DFT results

[r2SCAN+U and HSE06] CsMnF4 (P4/n): frequency of the strongest IR mode = 533 cm-1, absolute infrared intensity of the most intense band = 550 km/mol, total infrared absorption intensity = 1600 km/mol, frequency of the highest polar LO mode = 687 cm-1
[r2SCAN+rVV10] Fm-3m CaF2(111) on Fm-3m LiF(100): work of separation = 0.351 J/m², shortest film–substrate distance = 1.95 Å, dipole-induced potential shift at the interface = 0.167 eV
[r2SCAN+rVV10 with HSE06 band edges] BiInS3 (P21/m), Mg on In's site: (-1/+1) charge transition level above the VBM = 0.29 eV, (-1/+1) charge transition level below the CBM = 1.68 eV
[r2SCAN+U] Ba3Bi2MnO9 (P-3m1): shear modulus μ = 73.8 GPa, E = 186 GPa, Poisson's ratio (μ) = 0.26, mass density = 7.67 g/cm³, incompressibility K = 129 GPa, universal anisotropy = 0.00
[r²SCAN] Cs2NaErF6 (Fm-3m): one-dimensional rms displacement of Cs atoms at 0 K = 0.045 Å, one-dimensional rms displacement of Na atoms at 0 K = 0.065 Å, one-dimensional rms displacement of Er atoms at 0 K = 0.034 Å, one-dimensional rms displacement of F atoms at 0 K = 0.072 Å
[r²SCAN] La2Fe5C4 (Fmmm): lanthanum 5d occupation number per atom = 2.3, lanthanum 4f occupation number per atom = 0.3, mean energy of the filled lanthanum 4f states measured from the Fermi level = -2.22 eV, iron 3d occupation number per atom = 6.7, mean energy of the filled iron 3d states measured from the Fermi level = -2.82 eV, carbon 2p occupation number per atom = 3.3
[r²SCAN] V2B3 (Cmcm), dilute Ba-for-vanadium substitution (Ba_V): ΔH_sol at saturation = 11.52 eV, solute-induced volume change = 14.9 Å³ per solute atom
[r2SCAN+rVV10] SrSnBr4 (C2/m), 119Sn Mössbauer spectrum: δ(Sn) relative to CaSnO3 or SnO2 = 4.25 mm/s, Sn Mössbauer ΔEQ = -0.22 mm/s, EFG tensor eigenvalue Vzz for Sn = 2.64 ×10²¹ V/m², EFG asymmetry (Sn) = 0.30
[r2SCAN with HSE06 band edges] Ca5Ga2As6 (Pbam), Si-for-As substitution (Si_As), site 4h at 0.02 0.41 0.5, in the growth that favours it most (remark: further charges may be stable): formation energy at the VBM for charge state +1 = 0.98 eV, formation energy at the VBM for charge state 0 = 0.97 eV, formation energy at the VBM for charge state -1 = 1.44 eV
[r²SCAN] La2OSe2 (Cmc21): volume per atom = 25.7 A^3/atom
[r2SCAN+rVV10] Ag2GaTeSe4 (P1): energy width ΔE of the hyperbolic window = 0.11 eV, absorptive part ε2 of the interband dielectric function averaged from 800 to 2500 nm = 7.1
[r²SCAN] ZnGeAsP (R3m): ε2 at 0.5 eV excluding the intraband (Drude) term = 2.5, ε2 at 0.75 eV excluding the intraband (Drude) term = 1.7, ε2 at 1 eV excluding the intraband (Drude) term = 2.3, ε2 at 1.25 eV excluding the intraband (Drude) term = 4.8, ε2 at 1.5 eV excluding the intraband (Drude) term = 5.2, ε2 at 2 eV excluding the intraband (Drude) term = 6.1
[r²SCAN] ZrNiGa2 (I4mm): first-neighbor distance r(Ni–Ga) = 2.42 Å, first-neighbor distance r(Zr–Ni) = 2.68 Å
[r²SCAN] LaIrGe (I41md): resistivity ρ at 300 K = 86.0 uOhm cm
[HSE] wurtzite AlN (P63mc), B on Al's site next to Li on Al's site: pair binding energy (energy released on pairing) for EF at midgap = 0.18 eV, pair binding energy (energy released on pairing) for EF at the CBM = 0.18 eV, pair binding energy (energy released on pairing) for neutral pair from neutral constituents = 0.52 eV
[r²SCAN] Zr6ZnIn (P4/mmm): real part of the dielectric function at 633 nm = -4.9, optical dielectric constant (imaginary part, 633 nm) = 23
[r²SCAN] (001) YPdGa surface (Pnma), top layer Y, then Pd: E_vac − EF = 3.14 eV
[r²SCAN] PdSn3 (Cmce): volume per atom = 23.0 A^3/atom; vs lab value: volume 22.45 Å³/atom (diffraction)
[SCAN] Nd4SnBiON (Pmn21): volume per atom = 27.5 A^3/atom
[r2SCAN+SOC] Bi2MgHfO6 (R3), conduction electrons: maximum power factor per unit relaxation time (PF/τ) at 300 K = 9.7 ×10¹⁰ W/(m K² s), maximum power factor per unit relaxation time (PF/τ) at 600 K = 23 ×10¹⁰ W/(m K² s), maximum power factor per unit relaxation time (PF/τ) at 900 K = 32 ×10¹⁰ W/(m K² s)
[r2SCAN+rVV10] CdAs2 (P21/c): elastic stiffness C11 = 81.0 GPa, elastic stiffness C12 = 42.9 GPa, elastic stiffness C13 = 40.9 GPa, elastic stiffness C22 = 72.7 GPa, elastic stiffness C23 = 24.5 GPa, elastic stiffness C33 = 86.5 GPa
[r2SCAN with HSE06 band edges] TbErAg2Se4 (Cmm2), F-for-Se substitution (F_Se), site 4d at 0.2 0 0.72, in the growth that favours it most (remark: further charges may be stable): formation energy at the VBM for charge state +1 = 1.10 eV, formation energy at the VBM for charge state 0 = 2.78 eV, formation energy at the VBM for charge state -1 = 4.41 eV
[HSE] (010) MgCd2SSe2 surface (Cmc21), 3.6 Å film: mean nearest-neighbor separation = 2.450 Å, film thickness (nucleus to nucleus) = 1.979 Å, shortest interatomic distance = 2.363 Å
[r²SCAN] LaAg2As2 (I4/mmm): lanthanum 5d density of states at the Fermi energy per eV per lanthanum atom = 0.48, lanthanum 4f density of states at the Fermi energy per eV per lanthanum atom = 0.15, silver 4d density of states at the Fermi energy per eV per silver atom = 0.091, arsenic 4s density of states at the Fermi energy per eV per arsenic atom = 0.031, arsenic 4p density of states at the Fermi energy per eV per arsenic atom = 0.52
[HSE12s] RaAuSeF (P4/nmm): computed Eg = 1.14 eV
[r2SCAN+rVV10] TaS3 (tantalum trisulfide) (P21/m): elastic stiffness C44 = 23.3 GPa, elastic stiffness C55 = 12.2 GPa, elastic stiffness C66 = 53.3 GPa, elastic stiffness C15 = -1.5 GPa, elastic stiffness C25 = -0.5 GPa, elastic stiffness C35 = 0.8 GPa
[r²SCAN] Rh5Ge7 (I4mm): incompressibility = 159 GPa
[r2SCAN+rVV10] PtO2 (platinum dioxide) (R-3m): cohesive energy including spin-orbit coupling = 4.34 eV atom⁻¹
[r2SCAN+rVV10] La6SiSb2Te3 (C2/m), 121Sb Mössbauer spectrum: isomer shift (IS) at the Sb site relative to InSb = 1.17 mm/s, Sb quadrupole coupling constant = -0.77 mm/s, EFG tensor eigenvalue Vzz for Sb = 1.76 ×10²¹ V/m², EFG asymmetry (Sb) = 0.17
[r²SCAN] Sr2InIrO6 (P21/c): net magnetic moment μ = 0.00 μ_B/atom
[r²SCAN] Li4MnSc3S8 (R-3m): first-neighbor distance r(Mn–S) = 2.51 Å, first-neighbor distance r(Sc–S) = 2.57 Å, first-neighbor distance r(Li–S) = 2.62 Å
[HISS] BaYF5 (P4/mmm), -1.5% biaxial strain in the (001) plane: computed lowest direct band-gap energy E_dir = 9.767 eV